We ran r2SCAN+rVV10 on Mg2Cd2Te3Se (C2) and found that its energy above hull is 42 meV/atom, its cohesive energy is 2.91 eV/atom, its density is 4.75 g/cm³ and its formation energy with spin-orbit coupling is -0.835 eV/atom. When the (213) surface of MgCdI4 (I-4) is calculated with r2SCAN+rVV10, the surface energy is 0.27 J/m2. We ran r2SCAN+rVV10 on amorphous Hf89Al11 oxynitride with 7% N (remark: a learned potential made the glass; this method failed its lab check; its conductivities tend to be low) and found that its Allen-Feldman thermal conductivity (600 K) is 1.00 W/(m K). We ran AM05 on NaLuRuH6 (F-43m, no. 216) and found that its lowest optical phonon at the zone centre (negative if imaginary) is 144.8 cm⁻¹. We ran r2SCAN meta-GGA on La3MnGaS7 (P63, no. 173) (at 300 K) and found that its lattice thermal conductivity within one 100 nm grain (a) is 1.0 W/(m K), its lattice thermal conductivity within one 100 nm grain (b) is 1.0 W/(m K) and its lattice thermal conductivity within one 100 nm grain (c) is 1.6 W/(m K). We ran r2SCAN+rVV10 with HSE06 band edges on the tetragonal ZnSnP2(110)/orthorhombic InBr(110) heterointerface and found that its valence offset (film less substrate) is 0.167 eV and its conduction offset (film less substrate) is 0.578 eV. We ran r2SCAN with HSE06 band edges on a Si antisite on the Zr site (SiZr) in K2ZrSi3O9 (P63/m, no. 176) (in the growth that favours it most) and found that its formation energy with Fermi level in mid gap is 0.78 eV. When zinc-blende BeSe (F-43m) is calculated with r2SCAN meta-GGA (remark: without LO-TO splitting), the highest zone-center phonon frequency is 493 cm-1. Experimentally, BeSe (F-43m) has a highest zone-centre phonon of 501 cm⁻¹ (film, Raman scattering). We ran r2SCAN+rVV10 on PuCl2F (R3m, no. 160) and found that its volume is 22.7 Å³/atom. We ran r2SCAN+rVV10 on AgBiP2S6 (P-1, no. 2) (at 300 K) and found that its cubic forces at classical thermal displacements percent of harmonic is 17, its four phonon percent of heat carrying phonons scattering is 14 and its tunnelling percent of conductivity is 23. We ran HSE06 hybrid DFT on YbNb3O6 (P6322, no. 182) and found that its computed least direct gap is 0.21 eV. We ran r2SCAN+U on Na6CoF8 (Fm-3m, no. 225) and found that its mean Bader basin volume (Na) is 8.0 Å³, its mean Bader basin volume (Co) is 9.1 Å³ and its mean Bader basin volume (F) is 16.5 Å³. When the (111) surface plane of CoZnIn2 (P42/mnm, no. 136) (no spin) is calculated with r2SCAN meta-GGA, the surface energy is 1.07 J/m2. When Ba2AgGa2O6 (C2/m, no. 12) is calculated with MVS, the density of states within about 0.4 eV of the Fermi level is 0.190 states/eV per atom. We ran r2SCAN+D4 on C2H8N4O3 (P21/c, no. 14) (at 1.5 GPa) (remark: doubtful) and found that its mean electron effective mass is 2.24 m_e. We ran r2SCAN meta-GGA on ordered Hf0.5Ti2.5Fe2 (P4/mmm, no. 123) and found that its colour CIELAB (L*) is 80, its colour CIELAB (a*) is 1, its colour CIELAB (b*) is 0.00 and its colour CIELAB (C*) is 1. When tetragonal CsAuCl3 perovskite (I4/mmm) is calculated with r2SCAN+rVV10, corrected for spin-orbit coupling, the computed band gap is 0.53 eV. We ran r2SCAN meta-GGA on YRu2B2 (Fddd) and found that its mean Bader basin volume (Y) is 15.0 Å³, its mean Bader basin volume (Ru) is 18.0 Å³ and its mean Bader basin volume (B) is 10.2 Å³. When C22H14Cl2O (Pc) is calculated with r2SCAN+rVV10, the hole mass (along a) is 0.79 m_e. We ran r2SCAN+rVV10 on Pt2SnSe6 (C2/m) and found that its energy above hull is 1 meV/atom, its cohesive energy is 4.01 eV/atom, its density is 7.73 g/cm³ and its formation energy with spin-orbit coupling is -0.455 eV/atom. We ran r2SCAN meta-GGA on SrGe4O9 (P321) and found that its shear modulus is 43.6 GPa, its Young's modulus is 114 GPa, its Poisson ratio is 0.31, its density is 4.87 g/cm³, its hydrostatic bulk modulus is 98.6 GPa and its universal anisotropy index is 0.30. When SrPt4Sn (F-43m, no. 216) (on the lattice of SrAu4Sn) is calculated with HSE06 hybrid DFT, the density of states within about 0.2 eV of the Fermi level is 0.472 states/eV per atom. When Ba2PtAg (P21/m, no. 11) is calculated with r2SCAN meta-GGA, the states at the Fermi level per eV per atom of its element (Ba 5d) is 0.69, the states at the Fermi level per eV per atom of its element (Pt 5d) is 0.10 and the states at the Fermi level per eV per atom of its element (Ag 4d) is 0.022. When Pd3Au4Al4 (Immm, no. 71) is calculated with r2SCAN meta-GGA, the colour CIELAB (L*) is 80, the colour CIELAB (a*) is -4, the colour CIELAB (b*) is 3 and the colour CIELAB (C*) is 5. When CuMnO3 (P-1, no. 2) is calculated with r2SCAN+U, the hole mass (at 8° from [1−11]) is 1.3 m_e, the hole mass (at 14° from b) is 2.6 m_e and the hole mass (at 6° from [10−1]) is 5.3 m_e. We ran r2SCAN+rVV10 with HSE06 band edges on the orthorhombic Ag2SiO3(001)/orthorhombic Rb2ZnCl4(001) heterointerface and found that its valence offset (film less substrate) is 1.49 eV and its conduction offset (film less substrate) is -2.46 eV. We ran r2SCAN meta-GGA on Ba2YScO5 (Cmc21, no. 36) and found that its mean electron effective mass is 0.71 m_e. When cobalt monoboride (CoB) (P-6m2, no. 187) is calculated with PBEsol+SOC, the density of states within about 0.2 eV of the Fermi level is 0.420 states/eV per atom. When Ba2LaBiO6 (C2/m, no. 12) is calculated with r2SCAN meta-GGA, the highest mode slope is 7.7 cm-1/GPa, the highest mode Gruneisen parameter is 1.37, the least Gruneisen parameter of modes from 50 cm-1 is 0.1 and the bulk modulus is 114 GPa. When Pt3GeBi5 (P31m, no. 157) is calculated with r2SCAN+rVV10, the resistivity times mean free path along worst axis is 18.5 ×10⁻¹⁶ Ω m². We ran r2SCAN meta-GGA on Sc2IrPtAl4 (Amm2) and found that its shear modulus is 58.7 GPa, its Young's modulus is 152 GPa, its Poisson ratio is 0.29, its density is 7.03 g/cm³, its hydrostatic bulk modulus is 122 GPa and its universal anisotropy index is 0.65. We ran r2SCAN+rVV10 with HSE06 band edges on La on Ba's site in Ba2TiS4 (P21/m) (site 2e at 0.21 0.25 0.04, in the growth that favours it most) (remark: further charges may be stable) and found that its formation energy with Fermi level in mid gap is 0.02 eV.